IrCu (No. 123) | r2SCAN | lowest zone-center optical phonon frequency (negative if imaginary): 169.9 1/cm | phonon-limited basal-plane resistivity at 300 K: 14.88 μΩ-cm | phonon-limited electrical resistivity ρ_c at 300 K: 19.84 μΩ-cm | λ_ep: 0.694 | conduction-electron mean free path at 300 K: 3.318 nm
NiAlBO4 (No. 62) | r2SCAN+U | largest local moment: 1.71 μ_B | saturation magnetisation μ_0M_s: 0.00 T | magnetic energy difference ΔE = E_other − E_FM (lowest-energy other order): -4 meV per magnetic atom
FeIrB4 (No. 25) | r2SCAN | largest local moment: 0.88 μ_B | saturation magnetisation μ_0M_s: 0.21 T | magnitude of the spin polarisation of the Fermi-level density of states: 25 % | magnetic energy difference ΔE = E_other − E_FM (lowest-energy other order): 4 meV per magnetic atom
sodium metaborate (No. 14) | SevenNet-0 (machine-learned potential) | lowest zone-center optical phonon frequency (negative if imaginary): 36.66 1/cm
Rb3Co2O5 (No. 36) | r2SCAN+U | largest local moment: 2.89 μ_B | saturation magnetisation μ_0M_s: 0.06 T | magnetic energy difference ΔE = E_other − E_FM (lowest-energy other order): -316 meV per magnetic atom
NbMo (No. 67) | PBEsol | incompressibility: 229 GPa
D019 WCo3 | PBE | net spin moment: 0.23 Bohr magnetons per atom
Ba2MnTaO6 (No. 139) | r2SCAN | largest local moment: 3.25 μ_B | saturation magnetisation μ_0M_s: 0.00 T | magnetic energy difference ΔE = E_other − E_FM (lowest-energy other order): -12 meV per magnetic atom
TlCoF6 (No. 2) | r2SCAN+U | mass density: 5.80 g/cm³ | energy relative to competing phases: 22 meV atom⁻¹
β-sodium manganese dioxide | r2SCAN+U | mass density: 4.21 g/cm³; vs lab value: density = 4.2 g/cm³ (β)
lithium tetrafluoroborate (No. 111) | r2SCAN+rVV10 | ΔH_f: -3.15 eV atom⁻¹; vs lab value: LiBF4 (P3121): formation enthalpy = -1839 kJ/mol (298 K, reaction calorimetry)
NaCuMnTe2 (No. 156) | r2SCAN+rVV10 | net spin moment: 0.00 Bohr magnetons per atom
Cs3LuF6 (No. 14) | HSE06 | theoretical minimum direct band gap: 8.06 eV
L11 PtCu (No. 166) | MACE-MPA-0 (machine-learned potential) | ΔH_f: -0.17 eV atom⁻¹
cubic zirconium nitride, -1% (001) biaxial strain | CHGNet 0.3.0 (machine-learned potential) | lowest zone-center optical phonon frequency (negative if imaginary): 265.6 1/cm
δ-titanium hydride (No. 225), 4.5 GPa | r2SCAN | a-axis length: 4.367 angstrom | mass density: 3.977 g/cm³ | average nearest-neighbor distance: 1.891 angstrom | distance from titanium to the closest atom in its first coordination shell: 1.891 angstrom | distance from Ti to its farthest first-shell neighbor: 1.891 angstrom | volume strain ε_V: -2.828 %; vs lab value: TiH2 (fcc, Fm-3m) at ambient pressure: density = 3.752 g/cm³; TiH2 (γ, face-centred cubic, Fm-3m) at ambient pressure: a = 4.46 Å
EuMoO4Br (C2/m) | r2SCAN (remark: the magnetic order is undecided) | largest local moment: 6.11 μ_B | saturation magnetisation μ_0M_s: 0.00 T | magnetic energy difference ΔE = E_other − E_FM (lowest-energy other order): 0.0 meV per magnetic atom
CaCu2 (No. 74) | PBEsol with the coupling to phonons | electronic heat capacity coefficient γ_el: 3.09 mJ/(mol K²)
GaBAs2 (No. 115), +1.2% (001) biaxial strain | r2SCAN | E_strain: 2.991 meV atom⁻¹ | average in-plane stress (tensile positive): 2.197 GPa
ScCuSi (No. 186) | r2SCAN | theoretical electronic band gap: 0.00 eV
LiBeB2N3 (No. 8) | r2SCAN | theoretical electronic band gap: 3.34 eV
(201)-oriented RaAl2Ge2 surface (No. 129) | r2SCAN | vacuum work function: 3.02 eV
aluminum oxyhydroxide (No. 31) | a switching path (energies and Berry phases in r2SCAN+rVV10) | intrinsic coercive field: 10.4 MV/cm
FeSI (I212121) | r2SCAN | ΔH_f: -0.36 eV atom⁻¹